First-principles data

At the HSE06 level, TlNiF6 (P-1) shows a magnitude of the largest Ni magnetic moment within atomic spheres of 0.87 μ_B. According to HSE06, Cu2Ge(PO4)2(OH)2·4H2O (P2_1/c) has a magnitude of the largest Cu magnetic moment within atomic spheres of 0.79 μ_B. At the HSE06 level, As2 Ba1 Co1 O8 (R-3) shows a magnitude of the largest Co magnetic moment within atomic spheres of 0.98 μ_B. According to HSE06, MnNpBr5 (C2/c) has a magnitude of the largest Mn magnetic moment within atomic spheres of 4.45 μ_B and a magnitude of the largest Np magnetic moment within atomic spheres of 3.78 μ_B. According to HSE06, Cl4 I2 K2 Mo1 (C2/m) has a magnitude of the largest Mo magnetic moment within atomic spheres of 1.39 μ_B. As measured, Fe1 Mo1 O7 V1 (P-1) has an ordered moment of 4 μB (for Fe, at 4 K, by neutron diffraction). According to HSE06, Fe1 Mo1 O7 V1 (P-1) has a magnitude of the largest Fe magnetic moment within atomic spheres of 4.05 μ_B. At the HSE06 level, Ba1 F9 Mn2 Rb3 (P-3m1) shows a magnitude of the largest Mn magnetic moment within atomic spheres of 4.23 μ_B. At the HSE06 level, F6 Nb1 Zn1 (P-1) shows a magnitude of the largest Nb magnetic moment within atomic spheres of 0.49 μ_B.